{"compound": "LaGeTaO6", "space_group": "P-31c", "method": "DFT-LDA", "remark": "doubtful: it includes the strain energy of another functional's geometry", "heat of formation [eV/atom]": -3.0}
{"compound": "rhombohedral Al2Cr3CuS8", "space_group": "R3m", "method": "DFT (r2SCAN)", "magnitude of e²qQ/h at the Cr site [MHz]": 1.58, "highest ν_NQR(Cr) [MHz]": 0.900}
{"compound": "Ba4Cu3Si20 clathrate", "method": "DFT (r2SCAN)", "heat of formation [eV/atom]": -0.2}
{"compound": "tetragonal AlPW", "space_group": "I4mm", "method": "DFT (r2SCAN)", "shear modulus [GPa]": 155, "modulus of elasticity [GPa]": 365, "transverse contraction ratio": 0.17, "density [g/cc]": 9.62, "bulk modulus (K) [GPa]": 182, "elastic anisotropy index Aᵁ": 0.29}
{"compound": "zinc blende GeSi", "space_group": "F-43m", "system": "interstitial fluorine atom adjacent to tin on the germanium site, long-range-ordered alloy", "method": "DFT (r2SCAN)", "remark": "Sn_Ge(0) can rearrange into a lower defect; F_i can rearrange into a lower defect", "complex binding energy (Sn_Ge (q = 0) + F_i (q = -1) → (Sn_Ge–F_i) (q = -1), energy released on pairing) [eV]": 0.05}
{"compound": "monoclinic AgAsCuP3", "space_group": "P21/c", "method": "strained cells' stresses (r²SCAN+rVV10)", "longitudinal modulus M passed to AMSET [GPa]": 102}
{"compound": "CsCl-type TlI", "space_group": "Pm-3m", "method": "r²SCANh", "computed direct gap E_g^dir [eV]": 2.90, "observed": "TlI (Cmcm): band gap = 2.87 eV (single crystal, 2 K, polarised reflectance)"}
{"compound": "orthorhombic CoO2SSi", "space_group": "Pmc21", "system": "4 GPa", "method": "r²SCAN+rVV10", "unit-cell parameter a [Å]": 3.170, "b [Å]": 5.558, "c-axis length [Å]": 6.304, "density [g/cc]": 4.517, "average nearest-neighbor distance [Å]": 1.856, "average Co-site bond length (4 nearest neighbors) [Å]": 2.092}
{"compound": "orthorhombic Al6Au2Zn", "space_group": "Immm", "method": "DFT (r2SCAN)", "L* value": 69, "a* value": 0.00, "CIE 1976 b* coordinate": -18, "C*": 18}
{"compound": "ZrOs2 on GaN(10-10)", "method": "DFT (r2SCAN)", "specific interfacial energy [J/m²]": 1.08}
{"compound": "CsSmHgTe3", "space_group": "Cmcm", "method": "hybrid DFT (HSE06)", "remark": "without spin-orbit coupling", "valence band complexity factor N_v*K* from HSE06": 1.8, "smallest eigenvalue of the HSE06 hole effective mass tensor [mₑ]": 0.18, "HSE06 hole effective mass along the heaviest direction [mₑ]": 1.88, "minimum same-k energy spacing between the topmost valence band and the next near the valence band maximum in HSE06 [eV]": 0.10, "assured N_v*K* for holes (HSE06)": 1.8, "assured valence-band density of states effective mass at the HSE06 level [mₑ]": 0.63}
{"compound": "perovskite terbium scandate", "method": "B3LYP", "remark": "4f levels left out", "computed direct gap E_g^dir [eV]": 6.55, "observed": "TbScO3 (Pnma): optical gap = 5.61 eV (extrapolated as a direct edge, at an unstated temperature, by spectroscopic ellipsometry, on a film)"}